composition	unit-cell volume (measured)
Ba2Co2ClF7 (P21/m, Z = 2, diffraction)	380.8 Å³, or 15.86 Å³ per atom
Eu5Si3O12F (P63/m, 42 atoms per cell, diffraction)	555.9 Å³, or 13.24 Å³ per atom
P2H11C2NO7 (P212121, 92 atoms per cell, 293 K, diffraction)	824.5 Å³, or 8.96 Å³ per atom
Sb2Tl7 (bcc-type, more or less ordered, Im-3m, Z = 6, tripled bcc supercell)	1557 Å³, or 28.83 Å³ per atom
PbC6PO9N3H8 (P-1, 56 atoms per cell, 213 K, diffraction)	617.4 Å³, or 11.02 Å³ per atom
C2H6AlCl3Te (Pbcm, Z = 4, single crystal, 100 K, single-crystal X-ray diffraction)	861.5 Å³, or 16.57 Å³ per atom
C14H6F2IN (P-1, 48 atoms per cell, 293 K, diffraction)	601.6 Å³, or 12.53 Å³ per atom
Mg(AlH4)2 (P-3m1, Z = 1, powder X-ray diffraction)	137.1 Å³, or 12.47 Å³ per atom
Pt3Al (L1_2, Pm-3m, Z = 1)	58.3 Å³, or 14.57 Å³ per atom
BiFeO3 (rhombohedrally distorted perovskite R3c, R3c, hexagonal axes, Z = 6)	374.8 Å³, or 12.49 Å³ per atom
CeGa2 (C32, P6/mmm, Z = 1)	69.85 Å³, or 23.28 Å³ per atom
Ba5AlIr2O11 (Pnma, Z = 4, diffraction)	1211 Å³, or 15.93 Å³ per atom